Simulation summary

Formula & Symmetry & System & Functional & Remark & Result & measured \\
\hline
HgIn2SeS3 & R-3m & - & r²SCAN+rVV10 & - & calculated band gap 0.64 eV & - \\
Mg8SiTe & P4mm & - & r²SCAN, from the optical spectrum & - & free-carrier plasma frequency ω$_{p}$ 5.77 eV & - \\
Na$_{3}$BaNiGe (sodium barium nickel germanide) & P4/nmm & - & r2SCAN meta-GGA & - & net magnetization 0.00 μB/atom & - \\
TaIrCo2 & P4/mmm & - & PET-OMAD-S (machine-learned potential) & - & C$_{44}$ 200.1 GPa; Poisson's ratio ν$_{H}$ in the Hill approximation 0.262; longitudinal acoustic velocity (polycrystalline average) 5.544 km s⁻¹; shear sound speed (polycrystalline) 3.149 km s⁻¹; θ$_{D}$ from elastic constants 447.0 K & - \\
Co-Ta-Ga compound Co$_{2}$TaGa & Fm-3m & transition: Curie & PBE force theorem & - & Weiss constant θ from force-theorem J$_{ij}$ 485 K; spin-wave bandwidth (magnetic force theorem) 609 meV; magnon stiffness calculated with the force theorem 365 meV Å² & - \\
CuFe$_{5}$O$_{8}$ (copper iron oxide) & F-43m & - & r²SCAN+U & - & net magnetization 1.07 μB/atom & Cu0.5Fe2.5O4 (alloy, Fd-3m): saturation moment per atom 0.7 μB (saturation magnetization at 10 K) \\
ordered Ba$_{0.5}$Sr$_{0.5}$FeO$_{3}$ & P4/mmm & - & r2SCAN meta-GGA & the magnetic order is undecided & largest atom-resolved magnetic moment 3.23 Bohr magnetons; saturation magnetization 0.79 T; magnitude of the spin polarization at the Fermi level 54 %; ferromagnetic stabilization energy relative to the lowest competing magnetic order 3 meV per magnetic atom & - \\
FeO (iron monoxide) & C2/c & - & HSE06 hybrid DFT & - & calculated minimum direct energy gap 2.29 eV; density 5.86 g cm⁻³ & FeO (wüstite, NaCl type, Fm-3m): density 5.7 g/cm³ (iron-deficient Fe1-xO) \\
Cd2 La1 O6 Sb1 & R3 & - & PBE0 & - & calculated band gap 3.99 eV & - \\
Sc2Zn5 & P4/mbm & - & r²SCAN+rVV10 & - & density 5.40 g cm⁻³; energy above the lowest-energy combination of other phases 290 meV per atom; atomization energy per atom 2.50 eV/atom; density of states at the Fermi energy 0.66 per eV per atom & - \\
YbNiSi$_{2}$ (ytterbium nickel silicide) & Cmcm & - & r2SCAN meta-GGA & - & density 7.48 g cm⁻³; energy above the lowest-energy combination of other phases -31 meV per atom; atomization energy per atom 4.77 eV/atom; density of states at the Fermi energy 0.59 per eV per atom & - \\
SrS$_{3}$ (strontium trisulfide) & Aea2 & - & r2SCAN meta-GGA & - & formation energy per atom -1.21 eV/atom & - \\
ZrSnS2Se2 & P2/m & sheet, 1 layer & PBE+D3(BJ) & - & cleaving energy 0.37 J/m^2 & - \\
In2SiF6 & Fm-3m & - & DFT (PBEsol) & - & compression modulus 24 GPa & - \\
200 °C-annealed SnS with a SnSe content of 10% and lithium doping of 10^19.42 cm⁻³ (growth conditions: 200 °C, anion share 1, 10^−1.5 bar hydrogen) & - & - & HSE (33% exact exchange) defect energies in mass action & hydrogen from H2 or its compound with the anion, whichever gives it the lower chemical potential & log10 hole carrier concentration (cm-3) 19.42; compensating charge density (log10 of the value in cm⁻³) 13.91; log₁₀ of the solute saturation concentration in cm⁻³ 18.63; supersaturation Δμ 0.159 eV & - \\
W-Al compound W$_{2}$Al$_{3}$ & I4/mmm & - & DFT (PBEsol) & - & wavenumber of the lowest-lying optical phonon at the Brillouin zone centre (negative if imaginary) 111.2 1/cm & - \\